Calculated properties

r2SCAN+rVV10 run on C24H26N2O14Zn2 (P-1) finished: bulk modulus divided by modulus of rigidity = 2.84, longitudinal sound velocity = 4.56 km s⁻¹, speed of sound (transverse waves) = 2.23 km s⁻¹, average sound speed v_avg = 2.51 km s⁻¹, Debye temperature = 356 K, minimum lattice thermal conductivity = 1.1 W/m-K
DFT-r2SCAN run on D022 Al3Zr finished: ΔHf = -0.5 eV/atom; vs experiment: Al3Zr (D023 tetragonal (tI16), I4/mmm): formation enthalpy -0.5348 eV/atom (298 K, solution calorimetry in liquid Al)
AM05 run on Ba2Au6SiGe (P4mm) (remark: doubtful: it includes the strain energy of another functional's geometry) finished: ΔHf = -0.5 eV/atom
DFT-r2SCAN run on EuO24P6Zr4 (#148) finished: minimum P–O interatomic distance = 1.52 Å, minimum Zr–O interatomic distance = 2.03 Å, minimum Eu–O interatomic distance = 2.60 Å
DFT-r2SCAN run on Au3HfTe4 (P-43m) finished: calculated E_gap = 0.0 eV
DFT-r2SCAN run on RhPd2Pt5 (Fmmm) finished: DOS at the Fermi level (SOC included) = 1.29 per eV per atom
DFT-r2SCAN run on CuHf2Zn6 (#164) finished: stiffness matrix element C11 = 178 GPa, stiffness matrix element C12 = 83.9 GPa, stiffness matrix element C13 = 99.0 GPa, stiffness matrix element C33 = 135 GPa, stiffness matrix element C44 = 38.0 GPa, stiffness matrix element C14 = 28.5 GPa
r2SCAN+rVV10 run on C13H10CuN2O4 (P21) finished: depth of the other spin channel's band edge below the valence band maximum = 0.15 eV, energy of the other spin channel's band edge above the conduction band minimum = 1.57 eV
PET-OMat-S (machine-learned potential) run on RbSbTe2 (R3m) finished: elastic stiffness constant C44 = 13.67 GPa, νH = 0.287, longitudinal sound velocity vl (polycrystalline) = 2.855 km s⁻¹, polycrystalline transverse sound velocity = 1.560 km s⁻¹, θD^el = 153.2 K
r2SCAN+rVV10 run on Pbam Ti9Se2(100) on R-3m RbLuS2(0001) (remark: this method failed a lab check: work of separation) finished: interfacial work of separation = 0.29 J m-2
DFT-r2SCAN run on RuSb2Zr6 (#189) finished: CIE L* = 77, CIELAB red-green coordinate a* = 0.00, colour coordinate b* = 4, CIELAB chroma C* = 4
DFT-r2SCAN run on PbSi3Ge4 (P3m1) (remark: without LO-TO splitting) finished: highest-frequency Γ mode without LO–TO splitting = 446 cm⁻¹
DFT-r2SCAN run on F5LiPd (#15) finished: r2SCAN Eg w/o SOC = 0.77 eV
r2SCAN+rVV10 run on Fm-3m YN(100) on Fd-3m Ge(111), fit 2 finished: interfacial work of separation = 1.25 J m-2, shortest nearest-neighbour distance across the interface = 1.97 Å
DFT-r2SCAN run on Hf2N2O (#14) finished: minimum Hf–N interatomic distance = 2.04 Å, minimum Hf–O interatomic distance = 2.09 Å
DFT-r2SCAN run on Lu2Mn2O7 (#227) finished: energy by which the lowest altermagnetic ordering is favored over its best non-AM competitor = -8.6 meV per magnetic atom
N12 run on Ba2CrO6Sb (#225) finished: net magnetization = 0.3 μB/atom
r2SCAN+rVV10 with HSE06 band edges run on Mg3Sb2(0001)/Ba4Sb2O(101) junction finished: hole barrier from Mg3Sb2 into Ba4Sb2O = 0.29 eV, electron barrier from Ba4Sb2O into Mg3Sb2 = -0.15 eV
HSE06 + SOC run on HgTe2Zn (#122), n-type carriers finished: largest ratio of power factor to scattering time at 300 K = 0.97 ×10¹⁰ W/(m K² s), largest ratio of power factor to scattering time at 600 K = 2.6 ×10¹⁰ W/(m K² s), largest ratio of power factor to scattering time at 900 K = 5.1 ×10¹⁰ W/(m K² s)
r2SCAN+rVV10 run on Br6CsHg2Li (#148) finished: calculated lowest direct bandgap including spin-orbit interaction = 2.41 eV
DFT-r2SCAN run on INaO6Pb2 (#225) finished: effective mass of electrons = 0.41 mₑ
DFT-r2SCAN run on Ga2LaZn2 (#139) finished: lanthanum electric field gradient (Vzz) = 5.49 ×10²¹ V/m², EFG asymmetry parameter η at the La site = 0.00, absolute value of eQV_zz/h at the lanthanum nucleus = 27.3 MHz, highest ν_NQR(La) = 5.86 MHz, zinc electric field gradient (Vzz) = -0.63 ×10²¹ V/m², EFG asymmetry parameter η at the Zn site = 0.00
DFT-r2SCAN run on Cr2Ir4Rh3 (#12) finished: Cr 3d PDOS per atom integrated over occupied states = 5.0, EF-referenced center of mass of the occupied Cr 3d partial DOS = -2.23 eV, Rh 4d PDOS per atom integrated over occupied states = 8.2, EF-referenced center of mass of the occupied Rh 4d partial DOS = -3.29 eV, Ir 5d PDOS per atom integrated over occupied states = 7.8, EF-referenced center of mass of the occupied Ir 5d partial DOS = -3.59 eV
DFT-r2SCAN run on La3MnFe2C6 (Amm2) finished: mass density = 6.30 g cm⁻³, decomposition energy ΔEd (compound minus competing phases) = 55 meV/atom, atomization energy per atom = 6.06 eV/atom, N(EF) = 0.27 per eV per atom
DFT-r2SCAN run on Hf2Rh3Zr (#164) finished: DOS at EF = 0.76 per eV per atom
DFT-r2SCAN run on Ag6InSb (Pmm2) finished: bulk modulus = 88 GPa
HSE06 + SOC run on Al4C4Th (#87) finished: undoped electrical conductivity over relaxation time along the a axis at 300 K = 0.0025 ×10¹⁸ per Ω m s, undoped electrical conductivity over relaxation time along the a axis at 600 K = 0.21 ×10¹⁸ per Ω m s, undoped electrical conductivity over relaxation time along the a axis at 900 K = 1.2 ×10¹⁸ per Ω m s, σcc/τ at zero doping and T = 300 K = 0.0033 ×10¹⁸ per Ω m s, σcc/τ at zero doping and T = 600 K = 0.32 ×10¹⁸ per Ω m s, σcc/τ at zero doping and T = 900 K = 2.0 ×10¹⁸ per Ω m s
DFT-r2SCAN run on O24P6SbTa3 (#146) finished: average net Bader charge per Ta atom = 3.17 e, average net Bader charge per Sb atom = 2.27 e, average net Bader charge per P atom = 3.91 e, average net Bader charge per O atom = -1.47 e
DFT-r2SCAN run on BaMg2O8P2 (#148), 300 K finished: size of cubic forces relative to harmonic forces in per cent for classical thermal motion = 14, four-phonon scattering as a percentage of all scattering of heat-carrying phonons = 9, 100 × κC/(κP + κC) = 7
DFT-r2SCAN run on Ba2Si6Sr (#191) finished: 450 nm reflectance = 31 %, 550 nm reflectance = 40 %, 633 nm reflectance = 58 %, 650 nm reflectance = 59 %
MACE-MPA-0 (machine-learned potential) run on MgO6SiY2 (#148) finished: bulk modulus = 150 GPa
r2SCAN+rVV10 run on SrCaAt4 (P2/m) finished: At 6p PDOS per atom integrated over occupied states = 5.7, At 6p-band center vs. VBM (occupied states) = -1.31 eV